Computed values

When chlorotrifluorosilane [R3m, No. 160] is calculated with DD-RSH-CAM, the calculated band gap is 12.17 eV.

When half-Heusler LiZnAs [F-43m] (at 4 GPa) is calculated with PBEsol, the calculated band gap is 0.88 eV. In experiments on LiZnAs (F-43m) at ambient pressure, the band gap is 1.5 eV (direct).

We ran AM05 on α-titanium [P6₃/mmc, No. 194] (under an applied pressure of 3 GPa) and found that its calculated band gap is 0.00 eV. In experiments on Ti (P63/mmc) at ambient pressure, the band gap is 0 eV (a metal, no gap).

When Cs₂TlBiBr₆ [P4/m, No. 83] is calculated with HSE06, the calculated band gap is 0.00 eV.

We ran LDA on PtNi₃Si₄ [P4/mmm, No. 123] (fixed PtNi₃Ge₄ cell) and found that its calculated band gap is 0.00 eV.

When Pb3(CN2)S2 [Cmc21] is calculated with HSE06, the calculated band gap is 2.15 eV.

When betaII-lithium zinc silicate (start: r²SCAN) is calculated with GW (G0W0@r²SCAN), the calculated band gap is 7.16 eV.

When ordered Ga₀.₂₅Al₀.₇₅N [I4̄2m, No. 121] (under biaxial strain of -4.5% in the (100) plane) is calculated with HSE06@PBE, the calculated band gap is 4.41 eV. As measured, Ga0.25Al0.75N (alloy, wurtzite, P63mc) has a band gap of 5.25 eV (film, 300 K, deep-UV photoluminescence).

We ran DD-r²SCANH on Be(BF4)F [P31c] and found that its calculated band gap is 16.32 eV.

We ran r²SCAN+rVV10 on MnRh2Se4 [Fd-3m] and found that its calculated band gap is 0.66 eV.

We ran HSE06 on TiPN3 [C2/c] and found that its calculated band gap is 1.66 eV.

We ran HSE06 on TlHCO2 [Pnna] and found that its calculated band gap is 4.41 eV.

We ran PBEsol on antifluorite potassium telluride (under biaxial strain of +1% in the (001) plane) and found that its calculated band gap is 2.13 eV.

When TaBr₂F₂ [Pc, No. 7] is calculated with HSE06, the calculated band gap is 1.87 eV.

When ordered InGa₀.₅Al₀.₅O₃ [R3, No. 146] (uniaxial strain ∥ [11̄00]: -1.2%) is calculated with PBE, the calculated band gap is 1.97 eV.

We ran r2SCAN on Cs2ThF6 [P-3] and found that its calculated band gap is 7.38 eV.

When cubic SrF2 [Fm-3m] (-0.75% biaxial strain in the (110) plane) is calculated with GW (G0W0@PBEsol), the calculated band gap is 10.26 eV.

When Ba3SrTa2O9 [P-3m1] (+1.6% biaxial strain in the (11-20) plane, other dimensions held) is calculated with HSEsol, the calculated band gap is 4.94 eV.

When PO₂Cl₃ [P2₁, No. 4] is calculated with r²SCAN+D4, the calculated band gap is 3.53 eV.

When CsMnWBr₆ [F4̄3m, No. 216] is calculated with HSE06, the calculated band gap is 1.92 eV.

We ran r2SCAN on RbSbSe₂ [R3̄m, No. 166] and found that its calculated band gap is 0.89 eV.

We ran DD-r²SCANH with spin-orbit coupling on lead tellurite [R3c, No. 161] and found that its calculated band gap is 2.90 eV.

When Os3C4O4Br8 [P1] is calculated with r²SCAN+rVV10, the calculated band gap is 0.53 eV.

We ran PBEsol on ordered In₀.₅Ga₀.₅N [R3m, No. 160] (fixed InAlN₂ cell) and found that its calculated band gap is 0.30 eV. Experimentally, In0.5Ga0.5N (alloy, wurtzite, P63mc) has a band gap of 1.75 eV (film, 295 K, optical absorption).